First-principles data

Crystal & Space group & Case & Method & Atomic volume [Å^3/atom] & observed \\
\hline
cubic Cs$_{2}$LaCuBr$_{6}$ & Fm-3m, no. 225 & - & r²SCAN & 35.2 & - \\
cubic ordered Sr$_{0.25}$Ca$_{0.75}$S & Pm-3m, no. 221 & - & PET-OMAD-S (machine-learned potential) & 23.5 & - \\
orthorhombic CaAgSb & Pnma, no. 62 & - & r2SCAN+rVV10 & 24.6 & volume 24.75 Å³/atom (diffraction) \\
cubic CdTe & F-43m, no. 216 & (001) in-plane biaxial strain of -1.5% & GGA-PBEsol & 33.5 & unstrained CdTe (F-43m): volume 34.01 Å³/atom (diffraction) \\
cubic SrSeO$_{3}$ & P2$_{1}$3, no. 198 & - & GGA-PBE & 17.4 & SrSeO3 (P21/m): volume 15.29 Å³/atom (295 K, diffraction) \\
Cs4Fe2S5 & P-1 & - & r2SCAN+rVV10 & 33.1 & - \\
hexagonal Ta$_{2}$MoN$_{3}$ & P-6m2, no. 187 & - & GGA-PBEsol & 10.4 & - \\
B1 SrS & - & - & r²SCAN & 27.6 & volume 27.26 Å³/atom (diffraction) \\
Sr(SCN)2 & P-4m2 & - & r²SCAN & 20.6 & Sr(SCN)2 (C2/c): volume 19.12 Å³/atom (diffraction) \\
Gd3NiGe2 & Pnma & - & r²SCAN & 22.9 & - \\
rock-salt BaO & Fm-3m & - & HSE & 21.2 & - \\
monoclinic Hf$_{2}$S$_{3}$ & C2/m, no. 12 & - & r²SCAN & 19.8 & - \\
tetragonal Tl$_{3}$PbF$_{5}$ & I4, no. 79 & - & r2SCAN+rVV10 & 20.9 & - \\
cubic TbMg$_{3}$ & Fm-3m, no. 225 & - & GGA-PBE & 24.6 & volume 24.27 Å³/atom (diffraction) \\
body-centered cubic Ba & - & - & DFT-LDA & 49.7 & volume 62.50 Å³/atom (5 K, diffraction) \\
rhombohedral ScMoO$_{3}$ & R3c, no. 161 & - & r2SCAN+U & 11.9 & - \\